First-principles data

At the DFT-r2SCAN level, tetragonal Fe2CoNiN (P4/mmm) shows a Fermi-level density of states of 0.53 per eV per atom.
At the r2SCAN+rVV10 level, K2PaUTe4 (P2/m) shows a 6d-projected local density of states at the Fermi level per eV per protactinium atom of 0.35, a 5f-projected local density of states at the Fermi level per eV per protactinium atom of 1.10, a 6d-projected local density of states at the Fermi level per eV per uranium atom of 0.43, a 5f-projected local density of states at the Fermi level per eV per uranium atom of 0.16, a 5s-projected local density of states at the Fermi level per eV per tellurium atom of 0.003 and a 5p-projected local density of states at the Fermi level per eV per tellurium atom of 0.038.
At the r2SCAN+U level, orthorhombic La3TiO6 (Cmc2_1) shows a magnetization M of 0.1 μB/atom.
According to DFT-r2SCAN, orthorhombic Ba3Ga2N4 (Pnna) (at 300 K) has a κph of 2.0 W/(m K), a lattice thermal conductivity κ_pure of isotopically pure material of 2.1 W/(m K), a phonon thermal conductivity κph in grains of size 100 nm of 1.7 W/(m K), a lattice thermal diffusivity (D_lat) of 1.1 mm²/s, a CV of 1.94 MJ/(m³ K) and a heat-capacity-weighted mean anharmonic linewidth relative to frequency (%) of 2.5.
According to DFT-r2SCAN, cubic In8IrO8 (Fm-3m) has a density of states at the Fermi level with spin-orbit coupling of 0.41 per eV per atom.
According to DFT-r2SCAN, NiAg5 (Cmmm) (+1.5% biaxial strain in the (001) plane) has a lowest zone-center optical phonon frequency (negative if imaginary) of 83.28 cm⁻¹.
According to r2SCAN+rVV10, against HSE06's band edges, As on Te's site in CdBeTe2 (Pna21) has an acceptor level above the VBM of 0.44 eV and an ionisation energy of the defect's deepest level with respect to the closer band edge of 0.44 eV.
At the DFT-HSE06 level, orthorhombic SrCaMnS3 (Cmcm) shows a calculated lowest direct bandgap of 2.94 eV.
At the r2SCAN with HSE06 band edges level, Ge incorporated on the P sublattice in orthorhombic CdAsP (I2_12_12_1) shows a PL band width W(300 K) for electron capture by the 0 state of 0.23 eV.
At the r2SCAN+U level, trigonal K3NiOs2O9 (P-3m1) shows a magnetization M of 0.0 μB/atom.
At the DFT-PBEsol level, rhombohedral Sc2YAl2N5 (R-3m) shows a Debye temperature from elastic wave velocities of 800.0 K.
At the DFT-r2SCAN level, rhombohedral Mg4HgTe5 (R-3m) (at 1 GPa) shows a relative volume change of -1.864 %.
According to DFT-HSE06, monoclinic Tl2S3 (Cc) has a calculated lowest direct bandgap of 1.22 eV.
According to DFT-r2SCAN, orthorhombic SrAg2Zn10 (Fmmm) has a volume-normalised absorption cross-section of a small spherical particle in water over 400–700 nm of 12 μm²/μm³ and a volume-normalised absorption cross-section of a small spherical particle in water over 700–1350 nm of 2.6 μm²/μm³.
According to r2SCAN+rVV10, triclinic Y6CoI10 (P-1) has a depth of the other spin channel's band edge below the valence band maximum of 0.21 eV and an opposite-spin conduction band edge above the CBM of 0.54 eV.
According to DFT-r2SCAN, tetragonal BaMnGe (P4/nmm) has an Im ε_inter at ħω = 0.5 eV of 6.0, an Im ε_inter at ħω = 0.75 eV of 6.5, an Im ε_inter at ħω = 1 eV of 9.3, an Im ε_inter at ħω = 1.25 eV of 12, an Im ε_inter at ħω = 1.5 eV of 15 and an Im ε_inter at ħω = 2 eV of 15.
At the SevenNet-l3i5 (machine-learned potential) level, a neutral O vacancy in hexagonal CaAlAsO (P6_3mc) (32-atom cell, from the pure elements) shows a defect formation enthalpy ΔHf of 5.3 eV.
According to DFT-r2SCAN, Zr2RuIr3Si4 (P-4m2) has an absolute value of the nuclear quadrupole coupling constant of ruthenium of 81.4 MHz and a maximum ruthenium nuclear quadrupole resonance (NQR) frequency of 24.4 MHz.
According to DFT-r2SCAN, cubic ScMgPdSn (F-43m) has a C11 of 87.8 GPa, a C12 of 83.8 GPa and a C44 of 42.8 GPa.
At the PET-OMAD-S (machine-learned potential) level, monoclinic Zr8CN2(001) surface (C2/m) (14.6 Å film) shows a surface energy of 1.3 J/m2.
At the r2SCAN+U level, monoclinic KPbPu2Cl8 (P2/m) shows a Fermi-level density of states of 0.42 per eV per atom.
At the r2SCAN + SOC level, Mn3SeS3 (I-43m) shows a spin magnetization of 1.15 T.
According to r2SCAN+rVV10, orthorhombic Ba2CdAs2 (Cmc2_1) has an E above hull of 0.0 meV atom⁻¹, an E_coh per atom of 3.54 eV per atom and a calculated density of 5.53 g/cc.
At the DFT-r2SCAN level, Zn2AlAsO6 (C2/c) shows a first-order pressure coefficient of the electronic gap of 45.3 meV/GPa, a calculated V(dE_g/dV) of -8.13 eV, a calculated hydrostatic deformation potential of the lowest direct gap (dE/d ln V) of -7.47 eV and a bulk modulus −V(∂P/∂V) of 180 GPa.
According to r2SCAN+rVV10, trigonal Ta3TeBr4Cl3 (P3m1) has an effective mass of electrons of 2.50 m_e.
At the r2SCAN+D3(BJ)-ATM level, tetragonal Al2SnSe (I-42d) (remark: without LO-TO splitting) shows a highest-frequency Γ mode without LO–TO splitting of 351 cm⁻¹.
According to HSE06 + SOC, TiNb3O6 (R-3) has an undoped electrical conductivity over relaxation time at 900 K of 0.0027 ×10¹⁸ per Ω m s.
At the DFT-r2SCAN level, Cd incorporated on the Ga sublattice paired with a Ga interstitial in GaN shows a (2+/0) level relative to the valence band maximum of 2.15 eV.
At the DFT-r2SCAN level, K12WO6 (P-3) shows a minimum plasma energy over polarizations of 0.15 eV, a ratio of the second-largest to the largest principal plasma energy of 1, a solar absorptivity of a planar surface of 38 %, a T_vis (daylight, 10 nm thick film) of 97 %, a localized surface plasmon resonance quality factor −ε1/ε2 at 633 nm of 4.16 and an optical reflectivity at a wavelength of 633 nm of 78 %.
As measured, PbTe (Fm-3m) has a volume of 33.73 Å³/atom (diffraction). At the r2SCAN+rVV10 level, PbTe (Cmcm) shows a cell volume per atom of 34 Å³ per atom.
According to MACE-MPA-0 (machine-learned potential), tetragonal Ca3HfZrO7 (I4mm) has a cell volume per atom of 14 Å³ per atom.
According to r2SCAN+rVV10, monolayer WSi2N4 on W(110) has a rigid work of separation of 0.429 J/m2, a monolayer–substrate separation of 3.42 angstrom, a contact work function of 4.90 eV and an E_vac(with sheet) − E_vac(without sheet) of -0.971 eV.